Simulation summary

formula & space group & system & experimental value & method & remark & result \\
\hline
In3Ga2P4Sb & R3m, #160 & +1.6% (0001) biaxial strain, out-of-plane dimension fixed & - & PET-OMAD-S (machine-learned potential) & without LO-TO splitting & ω_max(Γ) 340 cm^-1 \\
SnSbS2Cl & P2_1/m, #11 & - & - & r²SCAN+rVV10 & - & convex hull distance ΔE_hull 57 meV/atom; crystal binding energy relative to isolated atoms 3.32 eV atom⁻¹; volumetric mass density 4.16 g/cm^3; formation energy with SOC -0.563 eV atom⁻¹ \\
Cs2USb2S6 & C2/m, #12 & - & - & r²SCAN+rVV10 shifted to the HSE06 gap & - & refractive index in the long-wavelength limit 2.38; optical dielectric constant 5.67; RI at 589 nm 3.00; birefringence Δn at long wavelengths 0.171; Δn at 589 nm 0.859; photon energy at which the direct absorption coefficient reaches 1 μm⁻¹ 2.01 eV \\
Ba2BiInSe5 & Cmc2_1, #36 & - & volume = 30.29 Å³/atom (293 K, diffraction) & HSE06 hybrid DFT & - & average volume per atom 30.9 A^3/atom \\